Cd2GeSiAs4 (I-4, No. 82)
functional: r²SCAN and r²SCAN+rVV10
static relative permittivity: 15.0

LiGdSn (P63mc, No. 186)
functional: r²SCAN
N(EF): 0.13 per eV per atom

Ti3FeRh2 (Cmmm, No. 65)
functional: r²SCAN
volume per atom: 14.3 Å³ per atom

K2SrCu2Cl6 (C2/m)
functional: r²SCAN+rVV10
b-axis hole mass mh,b: 2.1 m_0
hole band mass in a direction inclined at 12° to [100]: 11 m_0
mh* (12° from c*): 44 m_0

K2BaZn3F12 (R-3m)
functional: HSE06
computed bandgap: 0.00 eV

SrRhZnGa (R3m, No. 160)
functional: r²SCAN
shortest Rh–Ga distance: 2.51 Å
shortest Rh–Zn distance: 2.61 Å
shortest Sr–Rh distance: 3.08 Å

ordered Au2In0.5Al0.5 (C2/m, No. 12)
functional: r²SCAN
absorptive part of the interband relative permittivity at 3 eV: 11
absorptive part of the interband relative permittivity at 5 eV: 4.5

ordered SnS0.5Se1.5 (C2, No. 5)
functional: PET-OMat-S (machine-learned potential)
lowest zone-center optical phonon frequency (negative if imaginary): 34.13 cm⁻¹
mean κ_lat (T = 300 K): 0.982 W m-1 K-1
Tr(κL)/3 at 300 K with zero isotopic mass variance: 0.992 W m-1 K-1

Sr2ZnHfS5(100) slab (Cmc21, No. 36), outermost layer Sr2ZnHfS5, subsurface Sr2ZnHfS5, from the bulk band edges
functional: r²SCAN
surface IP: 5.26 eV

Sr3YAg4 (P4/mmm, No. 123)
functional: r²SCAN
orbital-resolved DOS at EF for Sr 4d (eV⁻¹ per Sr atom): 1.08
orbital-resolved DOS at EF for Y 4d (eV⁻¹ per Y atom): 1.22
orbital-resolved DOS at EF for Ag 4d (eV⁻¹ per Ag atom): 0.049

WSTe (Pmma, No. 51)
functional: HSE06+D3
computed lowest direct bandgap: 1.507 eV

Ti2WMoC4 (C2/m, No. 12)
functional: r²SCAN
Debye temperature from elastic constants: 771.5 K

amorphous silicon-carbon (60 at.% Si and 40 at.% C, mass density 2.417 g cm⁻³)
functional: r²SCAN+rVV10
remark: a learned potential made the glass
vibrational specific heat (harmonic, T = 500 K): 0.969 J/g·K
vibrational specific heat (harmonic, T = 600 K): 1.02 J/g·K

Ba3In2O5Se (P4/mmm, No. 123)
functional: HSE06 + spin-orbit coupling
undoped thermopower S at 900 K with relaxation time inversely proportional to the DOS: -748 μV/K

NaAg2InBr6 (R3, No. 146)
functional: r²SCAN+rVV10 shifted to the HSE06 gap
refractive index at 589 nm (E ⊥ c): 2.09
RI at 589 nm (along c): 2.08

Mg2Ag7 (Cmcm, No. 63)
functional: r²SCAN
Re(ε) at 633 nm: -20
imaginary part of the dielectric function at 633 nm: 4.6

Y6IrGe2 (P-62m, No. 189), Mössbauer signal from 193Ir nuclei
functional: r²SCAN
iridium isomer shift referenced to metallic iridium: 2.12 mm/s

NaAg2LuF8 (I422, No. 97)
functional: r²SCAN
Neel temperature: 20 K
TMF: 25 K
Weiss temperature θW: -18 K
width of the magnon spectrum: 15 meV
spin-wave velocity vsw (maximum): 9.0 km s⁻¹
velocity of the slowest spin waves: 4.9 km s⁻¹

BaPt2ZnGa (I-4m2, No. 119)
functional: r²SCAN
B0: 89 GPa

Cu2AlF6 (Pnnm, No. 58)
functional: r²SCAN+U
absolute difference between majority- and minority-spin VBM energies: 1.98 eV
fully spin-polarised energy range at the bottom of the conduction band: 2.26 eV

Cu8P (I4/mmm, No. 139)
functional: r²SCAN
B0: 158 GPa

C11H6ClO3P (P-1)
functional: r²SCAN+rVV10
principal component of the electric field gradient at the phosphorus site: -16.3 ×10²¹ V/m²
P-site field-gradient asymmetry parameter: 0.07
principal component of the electric field gradient at the chlorine site: 22.1 ×10²¹ V/m²
Cl-site field-gradient asymmetry parameter: 0.06
absolute value of the nuclear quadrupole coupling constant of chlorine: 43.7 MHz
frequency of the uppermost Cl NQR line: 21.9 MHz

Ca6Si2O (Fm-3m, No. 225)
functional: HSE06
computed smallest valence-to-conduction band separation at the same k-point: 0.80 eV
bandgap calculated with spin–orbit coupling (SOC): 0.73 eV

LiSnF3 (R3m)
functional: the Bethe-Salpeter equation for an X-ray absorption spectrum (on r²SCAN's bands)
BSE-calculated cross-section σ at the first peak of the fluorine K-edge NEXAFS spectrum: 1.30 Mb

α-bismuth fluoride
functional: BLYP+D3
volume per atom: 12.7 Å³ per atom
measured: volume 12.09 Å³/atom (295 K, diffraction)

LiI(100) (Fm-3m)/SnO2(110) (P42/mnm), lattice match 2
functional: r²SCAN+rVV10
W_sep: 0.765 J m⁻²
shortest distance across the interface: 1.84 Å
dipole potential step across the interface: -0.773 eV

amorphous Co0.66Nb0.18Ta0.16
functional: r²SCAN
remark: a learned potential made the glass; this method failed its lab check
lattice thermal conductivity κL at 300 K: 0.71 W m-1 K-1

ZnB3O4(OH)3 (P21/c), (100) surface, ending in O over BH, from the bulk band edges
functional: r²SCAN
surface IP: 7.98 eV

ordered Ba0.2Sr0.8Tl (P4/mmm, No. 123)
functional: r²SCAN
ΔE_hull: 0.0 meV atom⁻¹
E_coh: 2.49 eV/atom
ρ: 7.14 g/cc
formation energy E_f calculated with spin–orbit coupling (SOC): -0.581 eV/atom

Pb5C2Ge3 (R3m, No. 160), at a pressure of 4 GPa
functional: GGA-PBEsol
average DOS within approximately ±0.2 eV of the Fermi level: 0.225 states/eV per atom

Au7Al3 (P63mc), Hg substituting for Al, 1 in 12
functional: optPBE-vdW
remark: doubtful: it includes the strain energy of another functional's geometry
substitution energy E_sub: 1.41 eV

RuSe2 (ruthenium diselenide) (Pa-3, No. 205)
functional: r²SCAN
gravimetric heat capacity at constant volume (298 K): 0.265 J/g·K